Computed values

r²SCAN+rVV10 gives Cmc21 MoP2(010) on Im-3m Cs(110) an interfacial work of separation of 1.08 J/m2, a minimum distance across the interface d_min of 3.37 Å and a CPD of 2.81 eV.

TM gives rock salt InN a cell volume per atom of 12.7 Å³ per atom. In the lab, InN (P63mc) shows a volume of 15.39 Å³/atom (diffraction).

r2SCAN meta-GGA predicts that Li2Pd3B (P4332) has a CIE L* of 79, an a* coordinate in CIELAB color space of -1, a CIELAB yellow-blue coordinate b* of -1 and a C* (CIELAB color) of 1.

r2SCAN meta-GGA gives palladium bismuth telluride (Pd2Bi2Te) (Cmc21) a dNN(Pd–Te) of 2.75 Å and a dNN(Pd–Bi) of 2.77 Å.

r2SCAN meta-GGA gives the Mn-Co compound Mn3Co2 (C2/c) a Debye temperature from elastic constants of 629.4 K.

r²SCAN+rVV10 gives Nb2 Se8 Te1 (I422) a Drude plasma frequency of 1.00 eV, an rms band velocity at the Fermi level of 3.33 ×10⁵ m/s, a product of resistivity and mean free path of 187 ×10⁻¹⁶ Ω m², a ħω_p,min of 0.38 eV, a ħω_p (max) of 1.64 eV and a ρλ product along the best axis of 71.6 ×10⁻¹⁶ Ω m².

r2SCAN meta-GGA gives titanium iron ruthenium boride (Ti2FeRu5B2) (P4/mbm) an enthalpy of formation of -0.54 eV per atom.

r²SCAN+U+rVV10 shifted to the HSE06 gap gives Br1 Cr1 O1 (Pmmn) a direct absorption edge (α = 1 μm⁻¹) of 3.03 eV, a computed excess of the optical onset over the energy gap of 0.26 eV, a direct absorption edge (α = 10 μm⁻¹) of 3.70 eV, a direct absorption coefficient at 589 nm of 0.00 per μm and an ideal PCE at 0.5 μm absorber thickness (direct transitions only) of 3.7 %.

r2SCAN meta-GGA gives the Ca-Ru-Ga compound Ca2Ru5Ga9 (I4/mmm) a modulus of elasticity in shear of 76.2 GPa, an elastic modulus of 193 GPa, a Poisson's ratio σ of 0.26, a D_calc of 7.99 g/cm^3, a bulk modulus B of 136 GPa and a universal anisotropy index (5G_V/GR + KV/KR − 6) of 0.20.

r²SCAN+rVV10 predicts that strontium gallium phosphide (Sr3GaP3) (Cmce) has a DOS effective mass md* of the conduction band of 0.55 m_0, a NC (300 K) of 1e+19 cm^-3, an energy separation to the next conduction band of 0.41 eV, a valence-band hole effective mass of 0.80 m_0, a hole density-of-states effective mass of 0.94 m_0 and a 300 K effective density of valence-band states NV of 2.3e+19 cm^-3.

r2SCAN meta-GGA gives La2Rh3Si5 (Ibam) a F_vib(50 K) of 38 meV atom⁻¹, a F_vib(100 K) of 35 meV atom⁻¹, a F_vib(200 K) of 20 meV atom⁻¹, a F_vib(298 K) of -5 meV atom⁻¹, a F_vib(600 K) of -125 meV atom⁻¹ and a F_vib(1000 K) of -343 meV atom⁻¹.

r2SCAN meta-GGA predicts that Gd4Te7 (P-42m) has a modulus of elasticity in shear of 32 GPa and an elastic modulus of 80 GPa.

HSE06 + SOC predicts that hole-type charge carriers in lanthanum gallium oxide (LaGaO3) (I4/mcm) has an absolute Seebeck coefficient S(T = 600 K) at doping level N = 1e+18 cm⁻³ of 786 μV K⁻¹, an absolute Seebeck coefficient S(T = 600 K) at doping level N = 1e+19 cm⁻³ of 589 μV K⁻¹, an absolute Seebeck coefficient S(T = 600 K) at doping level N = 1e+20 cm⁻³ of 398 μV K⁻¹ and an absolute Seebeck coefficient S(T = 600 K) at doping level N = 1e+21 cm⁻³ of 237 μV K⁻¹.

r2SCAN meta-GGA predicts that francium sodium mercury fluoride (FrNaHgF6) (P312) has a me* of 27.00 m_0.

r2SCAN meta-GGA gives Cu5Al6 (Immm) a cell volume per atom of 13.6 Å³ per atom.

GGA-PBEsol gives a (101)-oriented film of iridium silicide (Ir3Si) (about 11 Å thick, with Rh for the outermost Ir) a N(E) within ~0.2 eV of EF of 0.780 states/eV per atom.

HISS gives Fe7Ni3 (C2/m) (+2% uniaxial strain along [001]) (remark: doubtful: the cells may be in different spin or electronic states, so their differences needn't come from the stated change) a total magnetic moment per atom of 2.27 Bohr magnetons per atom. When unstrained Fe0.7Ni0.3 (alloy) is measured, the saturation moment per atom is 2.272 μB (2 K, mean moment, mainly bcc with minor fcc before annealing).

r2SCAN meta-GGA gives TiIr2Be (Fm-3m) a mean Bader atomic volume of titanium of 7.9 Å³, a mean Bader atomic volume of iridium of 20.9 Å³ and a mean Bader atomic volume of beryllium of 2.2 Å³.

r2SCAN meta-GGA predicts that Ge1 O6 Si2 (C2) has a bulk modulus K of 42 GPa.

r²SCAN+rVV10 with HSE06 band edges predicts that interstitial lanthanum (La_i) in lanthanum sulfide (La2S3) (Pnma) (in the growth that favours it most) (remark: further charges may be stable) has an E_f(q = +3, EF = E_VBM) of -1.60 eV, an E_f(q = +2, EF = E_VBM) of -0.04 eV, an E_f(q = +1, EF = E_VBM) of 1.61 eV and an E_f(q = 0, EF = E_VBM) of 3.32 eV.

r2SCAN meta-GGA predicts that the Mg-Al compound MgAl2 (Fddd) has a lattice parameter a of 5.865 Å, a length of lattice vector b of 5.882 Å and a c lattice constant of 24.82 Å.

r²SCAN+U predicts that CoMn2AuO6 (C2/m) has a computed band-gap energy of 1.53 eV.

r2SCAN meta-GGA gives the Zr-Fe-Pt compound Zr4FePt (I422) a dNN(Fe–Pt) of 2.66 Å and a dNN(Zr–Fe) of 2.84 Å.

r2SCAN meta-GGA gives Sc5HfAs6 (C2/m) an average imaginary part of the interband relative permittivity (800–2500 nm) of 7.0.

r²SCAN with HSE06 band edges predicts that chlorine substituting for oxygen (ClO) in yttrium aluminum oxide (Y3AlO6) (Cmc21) (site 4a at 0 0.45 0.71, in the growth that favours it most) has a formation energy for EF in the middle of the band gap of 1.02 eV.

r2SCAN meta-GGA gives the Cu-Zn-Al compound Cu4Zn5Al (C2/m) an unscreened Drude plasma frequency ħω_p of 7.08 eV, a lowest unscreened intraband plasma energy over electric-field directions of 5.96 eV, a ħω of the lowest plasmon of 13.61 eV, a localised surface plasmon Q factor (−ε1/ε2) for 633 nm light of 1.2, a solar absorptance of an opaque sample of 23 % and a luminous transmittance T_lum for a 10 nm thin film of 26 %.

HSE06 + SOC gives AlN/In0.1875Al0.8125N on AlN(0001) (remark: this method failed a lab check: barrier for holes) a valence-band offset (AlN minus In0.1875Al0.8125N) of -0.742 eV.

r2SCAN meta-GGA predicts that the Ag-Zn-Al compound Ag8ZnAl4 (C2/m) has a Drude plasma frequency of 6.92 eV, an rms band velocity at the Fermi level of 10.8 ×10⁵ m/s, a product of resistivity and mean free path of 11.9 ×10⁻¹⁶ Ω m², a ħω_p,min of 6.44 eV, a ħω_p (max) of 7.19 eV and a ρλ product along the best axis of 11.2 ×10⁻¹⁶ Ω m².

HSE06 hybrid DFT predicts that Se vacancy in DyPSe3S (P-1) (site 2i at 0.07 0.04 0.73) (remark: further charges may be stable; 4f levels left out) has a (2+/+) double donor level above the valence band of 0.14 eV, a (2+/+) double donor level below the conduction band of 1.99 eV, a (+/0) donor level above the valence band of 0.47 eV and a donor ionization energy (+/0) of 1.65 eV.

r2SCAN meta-GGA predicts that the Ba-Rh-Sn compound Ba2RhSn6 (P-3m1) has a DOS(EF) of 0.38 per eV per atom.

r²SCAN+rVV10 predicts that potassium bismuth gold chloride (K2BiAuCl6) (P1) has an average K Bader charge of 0.87 e, an average Bi Bader charge of 1.72 e, an average Au Bader charge of 0.33 e and an average Cl Bader charge of -0.63 e.

r2SCAN meta-GGA gives N2 O1 Si2 (Pbcn) a bulk modulus K of 131 GPa.